DFT results

At the DFT-r2SCAN level, tetragonal KBr2F11 (I4/mcm) shows a volume of 17.6 Å³/atom.
According to DFT-r2SCAN, Rb3ThF7 (Cm) has a volume of 22.0 Å³/atom.
According to vdW-DF3-opt2, orthorhombic CdTbCsSe3 (Cmcm) has a volume of 30.8 Å³/atom. Measurements on it find a volume of 31.23 Å³/atom (153 K, diffraction).
According to DFT-r2SCAN, tetragonal CoThGeN (P4/nmm) has a volume of 17.4 Å³/atom.
At the r2SCAN+rVV10 level, orthorhombic HfYNO2 (I212121) shows a volume of 12.9 Å³/atom.
According to DFT-PBEsol, orthorhombic tritantalum pentanitride ((100)-plane biaxial strain: +0.5%) has a volume of 12.8 Å³/atom. Experimentally, unstrained Ta3N5 (Cmcm) has a volume of 12.73 Å³/atom (diffraction).
According to r2SCAN+D3(BJ)-ATM+SOC, trigonal Sn3HfSSe7 (P3m1) has a volume of 25.9 Å³/atom.
According to r2SCAN+rVV10, L11 CuPt (R-3m) has a volume of 13.4 Å³/atom.
According to DFT-PBEsol, rhombohedral CdMgSi2S6 (R3) has a volume of 18.1 Å³/atom.
According to GAM, rhombohedral Tl2MgSrCl6 (R-3) has a volume of 30.1 Å³/atom.
According to PET-MAD-S 1.6 (machine-learned potential), monoclinic In3BNAs3 (Cm) has a volume of 21.3 Å³/atom.
At the DFT-r2SCAN level, orthorhombic Sn3AlNb12 (Pmmm) shows a volume of 18.4 Å³/atom.
According to LAK, cubic AcAs (Fm-3m) has a volume of 34.6 Å³/atom.
According to rVV10, alpha-lead monoxide (P4/nmm) (under uniaxial strain of +1% in the [110] direction) has a volume of 20.8 Å³/atom. Experimentally, unstrained PbO (P4/nmm) has a volume of 19.83 Å³/atom (295 K, diffraction).
According to DFT-r2SCAN, tetragonal Al2InVSr2S8 (P-42m) has a volume of 24.9 Å³/atom.
According to DFT-r2SCAN, monoclinic aluminium sulphide (Cc) has a volume of 21.8 Å³/atom.
At the WC level, Pt2PdTeSe5 (Cm) shows a volume of 20.5 Å³/atom.
According to r2SCAN+rVV10, TlSe-type GaInSe2 (I4/mcm) has a volume of 25.1 Å³/atom.
At the DFT-PBEsol level, cubic elemental silver (Fm-3m) shows a volume of 16.7 Å³/atom. In experiments on it, the volume is 17.06 Å³/atom (diffraction).
According to DFT-r2SCAN, trigonal Ga2Cu4Li3 (P-3m1) has a volume of 12.6 Å³/atom.
At the DFT-r2SCAN level, MgRhPdSb (F-43m) shows a volume of 16.3 Å³/atom.
According to DFT-r2SCAN, tetragonal HfSrK2H8 (I-4) has a volume of 14.3 Å³/atom.
According to WC, hexagonal Ga2CuAgO4 (P-6m2) has a volume of 11.6 Å³/atom.
According to r2SCAN+rVV10, monoclinic SnBi2AgSe4 (P2/m) has a volume of 25.9 Å³/atom.